TiNb2Fe2Co2Zn in P-4m2, double counting: fixed, bands: pbesol, kelvin: 600 by PBEsol+DMFT at 600 K with a fixed double counting → magnetic ions' share of the states at the poorer edge of the gap by DMFT, taken as 0 if there is no gap or a wide band sets it 0.00 %
Ba4AuZn in P4/mmm, in the unit cell of Ba4CuZn by r2SCAN → lowest optical phonon at the zone centre (negative if imaginary) 18.27 cm⁻¹
(112) VPdSi surface in Pnma by r2SCAN → surface energy 1.87 J/m²
Fe3Si (111) (Fm-3m)/AgScSe2 (0001) (P-3m1) by r2SCAN+rVV10 → shortest distance across 2.54 Å, interface dipole 0.549 eV
CoNi2Cu in I4/mmm, (100) surface, 5.2 Å film by LDA → net magnetic moment 0.75 μB per atom
Ta5Cr4 in I4/mmm, -2% (110) biaxial strain by r2SCAN (remark: doubtful) → energy relative to the unstrained cell 12.15 meV/atom
Mg2Al2Te2S3 in P-3m1, free holes by HSE06 with spin–orbit coupling → highest power factor over relaxation time (300 K) 3.6 ×10¹⁰ W/(m K² s), highest power factor over relaxation time (600 K) 8.9 ×10¹⁰ W/(m K² s), highest power factor over relaxation time (900 K) 14 ×10¹⁰ W/(m K² s)
Rb2Se2 in P-62m, H_i center by r2SCAN+rVV10 with HSE06 band edges (remark: further charges may be stable) → transition level above valence band (0/-1) 0.97 eV, transition level below conduction band (0/-1) 0.90 eV
rutile germanium oxide by SOGGA11 → lowest optical phonon at the zone centre (negative if imaginary) 160.7 cm⁻¹, mean electronic relative permittivity 4.120, long-wavelength refractive index (mean over directions) 2.030, birefringence (extraordinary less ordinary index) 0.068 [expt.: electronic permittivity = 4.4 (along c), refractive index = 2.016 (crystalline, 6-coordinated Ge, at 589 nm, mean over crystal directions if anisotropic); GeO2 (hexagonal, P3121): size of the birefringence = 0.04]
Tl2Cu2SnS4 in Ibam by BEEF-vdW → formation energy -0.35 eV per atom
Ti2CrCoIr2Ga2 in P-4m2 by r2SCAN → interband ε2 (0.5 eV) 18, interband ε2 (0.75 eV) 19, interband ε2 (1 eV) 21, interband ε2 (1.25 eV) 18, interband ε2 (1.5 eV) 18, interband ε2 (2 eV) 19
Li2BeSiO4 in C2221 by r2SCAN → volume 9.0 Å³ per atom [expt.: Li2BeSiO4 (Pc): volume = 8.88 Å³/atom (diffraction)]
SrTe3 in P4/mbm by PBEsol (remark: doubtful: two programs disagree under PBEsol) → static dielectric constant 55.1
Mn2PdAu2 in C2/m by r2SCAN → sizes of spin moments (with spin-orbit coupling, Mn) 4.16 μB
PdCu3Au7 in P3m1 by r2SCAN → absorption of a small sphere in water (400 to 700 nm) 24 μm²/μm³, absorption of a small sphere in water (700 to 1350 nm) 4.1 μm²/μm³
amorphous indium gallium tin zinc oxide (In0.42Ga0.28Sn0.19Zn0.11O1.54) by r2SCAN with HSE06's shift (remark: a learned potential made the glass) → refractive index at 633 nm 2.060